Calculated properties

Task: estimate the r2SCAN+SOC result for Ga7PSb6 (I-4m2, #119).
Answer: volume 27.5 Å³ per atom

Q: What does r2SCAN+rVV10 give for AgGeInSe4 (I-4, #82)?
A: The volume is 26.0 Å³ per atom.

Q: What does GFN1-xTB (tight binding) give for Al3PAs2 (Imm2)?
A: The volume is 21.5 Å³ per atom.

Measurements on AgBiP2Se6 (R-3) find a volume of 25.30 Å³/atom (293 K, diffraction).
Task: estimate the SCAN result for AgBiP2Se6 (R-3, #148).
Answer: volume 26.6 Å³ per atom

Task: estimate the PET-OMAD-S (machine-learned potential) result for AuBr2Cs (P4/nmm, #129).
Answer: volume 33.2 Å³ per atom

Q: What does r2SCAN+rVV10 give for PaPu3Rb3Se8 (R-3m, #166)?
A: The volume is 33.6 Å³ per atom.

Q: What does DFT (r2SCAN) give for Sc2ON (C2/c)?
A: The volume is 11.2 Å³ per atom.

Task: estimate the DFT (r2SCAN) result for InGaNSb (R3m).
Answer: volume 20.9 Å³ per atom

Q: What does r2SCAN+rVV10 give for F8SbY (P2_1, #4) (no spin)?
A: The volume is 16.4 Å³ per atom.

Task: estimate the DFT (r2SCAN) result for Ni3Pd4 (C2/m).
Answer: volume 13.3 Å³ per atom

Experiment gives C3KMnN3 (P21/c) a volume of 16.45 Å³/atom (293 K, diffraction).
Q: What does DFT (r2SCAN) give for C3KMnN3 (P2_1/c, #14)?
A: The volume is 15.7 Å³ per atom.

Task: estimate the rMS-RPBEl result for In2NiCu (P4/mmm).
Answer: volume 15.9 Å³ per atom

Q: What does DFT (r2SCAN) give for InIr2U2 (P4/mbm, #127)?
A: The volume is 21.2 Å³ per atom.

Experiment gives CaSiSr (Pnma) a volume of 30.63 Å³/atom (diffraction).
Task: estimate the r2SCAN+rVV10 result for CaSiSr (Pnma, #62).
Answer: volume 29.9 Å³ per atom

Q: What does PET-OMat-S (machine-learned potential) give for O8P2SrV (C2/m, #12)?
A: The volume is 13.3 Å³ per atom.

Task: estimate the DFT (r2SCAN) result for Cd3Zn5S6Se2 (P3m1).
Answer: volume 22.4 Å³ per atom

When Pb5S2I6 (C2/m) is measured, the volume is 35.26 Å³/atom (diffraction).
Q: What does MS2 give for Pb5S2I6 (C2/m)?
A: The volume is 36.4 Å³ per atom.

Q: What does GFN1-xTB (tight binding) give for Al2AsGaP2 (I-4m2, #119) (+3% uniaxial strain along [110])?
A: The volume is 22.0 Å³ per atom.

Task: estimate the r2SCAN+rVV10 result for CsSb2 (C2/m, #12).
Answer: volume 43.0 Å³ per atom

Q: What does DFT-PBEsol give for AgCoSc2 (P4/mmm, #123) (at 3 GPa)?
A: The volume is 16.5 Å³ per atom.

Q: What does DFT (r2SCAN) give for Ga12O19Sr (P6_3mc, #186)?
A: The volume is 10.4 Å³ per atom.

Q: What does DFT-PBEsol give for CrB-type CoY?
A: The volume is 19.2 Å³ per atom.

Q: What does hybrid DFT (HSE06) give for Al2Cu4In2S6SeTe (P1, #1) (at 0.5 GPa)?
A: The volume is 21.3 Å³ per atom.

Q: What does DFT (r2SCAN) give for Au3GaY (Pnma, #62)?
A: The volume is 19.5 Å³ per atom.